First-principles data

HSE gives HgPb₂S₂Cl₂ (space group C2/m, monoclinic) (+3% biaxial strain in the (001) plane) a length of lattice vector a of 14.68 angstrom, a b of 4.404 angstrom, a c-axis lattice parameter of 9.309 angstrom, a D_calc of 5.229 g/cc, an average nearest-neighbor distance ⟨dNN⟩ of 2.626 angstrom and a minimum distance from Cl to its nearest neighbors of 2.939 angstrom. r²SCAN predicts that MgKCl₃ (space group Pnma, orthorhombic) has a bulk modulus B of 35 GPa. PET-OMat-S (machine-learned potential) gives ZnHg3Te4 (space group Amm2) an E_f of -0.23 eV per atom. a dielectric-dependent hybrid with spin–orbit coupling predicts that the junction between PbSnO₃ and Pb₀.₅Sr₀.₅SnO₃, pseudomorphic on Ba₀.₅Ca₀.₅HfO₃(001) has a VBM of the first layer relative to the second layer of 0.138 eV, a calculated energy gap of the first layer of 3.02 eV and a calculated energy gap of the second layer of 3.24 eV. r²SCAN predicts that the palladium 3d core state in Pd₅Y₃ (space group Cmcm, orthorhombic) (reference: palladium, in space group 225) has an EB referred to the Fermi level of 336.44 eV, a core-level shift of 1.36 eV, an initial-state component of the XPS chemical shift of 0.66 eV and a relaxation contribution to the binding energy shift of 0.70 eV. r²SCAN predicts that Li2ZnGeS4 (space group Pc) has a max. EO coefficient rij of 1.87 pm/V, a max. electro-optic FOM (n³r) of 18.7 pm/V and a maximum n³r/ε with ε along the applied field of 2.52 pm/V. r2SCAN+rVV10 with HSE06 band edges gives substitutional sulfur on the selenium site (S_Se) in Ba₂TeSe₂ (space group I4/mmm, tetragonal) (in the growth that favours it most) (remark: further charges may be stable) a ΔHf (EF = E_VBM + Eg/2) of 0.08 eV. r2SCAN+rVV10 shifted to the HSE06 gap predicts that IOCl (space group P2₁/c, monoclinic) has a refractive index n for 589 nm light polarised at 19° to the c axis of 1.96, a refractive index n along [010] at λ = 589 nm of 2.50 and a refractive index n at 46° from [100] (λ = 589 nm) of 2.65. r²SCAN predicts that AlGe (space group Cm) has an unscreened intraband plasma energy of 6.15 eV, an unscreened plasma energy (minimum over polarisation directions) of 2.20 eV, a lowest plasmon frequency of 15.45 eV, a solar energy absorption of an opaque layer of 43 % and a hyperbolic bandwidth of 0.63 eV. HSE predicts that p-type transport in half-Heusler BiPdNd has a S (300 K, doping 1e+18 cm⁻³) of 408 μV/K, a S (300 K, doping 1e+19 cm⁻³) of 217 μV/K and a S (300 K, doping 1e+20 cm⁻³) of 71 μV/K. HSE predicts that ordered GaP₀.₄As₀.₄Sb₀.₂ (space group Imm2, orthorhombic) has a calculated lowest direct bandgap of 1.243 eV. r²SCAN predicts that NiZrBN (space group P4/nmm, tetragonal) has a main component Vzz of the EFG tensor at Zr of -8.32 ×10²¹ V/m², an EFG asymmetry (Zr) of 0.00, a Zr quadrupolar coupling magnitude of 35.4 MHz, a highest zero-field quadrupole resonance frequency of the Zr nuclei of 10.6 MHz, a main component Vzz of the EFG tensor at Ni of -1.45 ×10²¹ V/m² and an EFG asymmetry (Ni) of 0.00. Experiment gives V2Cu2O7 (Fdd2) an ordered moment of 0.84 μB (for Cu, 5 K, neutron powder diffraction). HSE gives blossite (V₂Cu₂O₇) a maximum atomic magnetic moment μ_max of 0.76 μ_B, a magnetization of 0.00 T and a FM stabilisation energy against the most favourable competing order of -2 meV per magnetic atom. r2SCAN+rVV10 gives I4/mcm Zr2Ni(101) on I-42m Cu2ZnGeSe4(101) (remark: this method failed a lab check: work of separation) an ideal work of separation (W_sep) of 3.43 J/m². r²SCAN gives Co₂YLaGe₂C (space group Cm, monoclinic) a 5d-projected local density of states at the Fermi level per eV per lanthanum atom of 0.49, a 4f-projected local density of states at the Fermi level per eV per lanthanum atom of 0.075, a 4d-projected local density of states at the Fermi level per eV per yttrium atom of 0.49, a 3d-projected local density of states at the Fermi level per eV per cobalt atom of 0.70, a 4s-projected local density of states at the Fermi level per eV per germanium atom of 0.019 and a 4p-projected local density of states at the Fermi level per eV per germanium atom of 0.26. HSEsol predicts that GaInCdSe₂Te₂ (space group C2, monoclinic) (at 1 GPa) has a calculated lowest direct bandgap of 1.787 eV.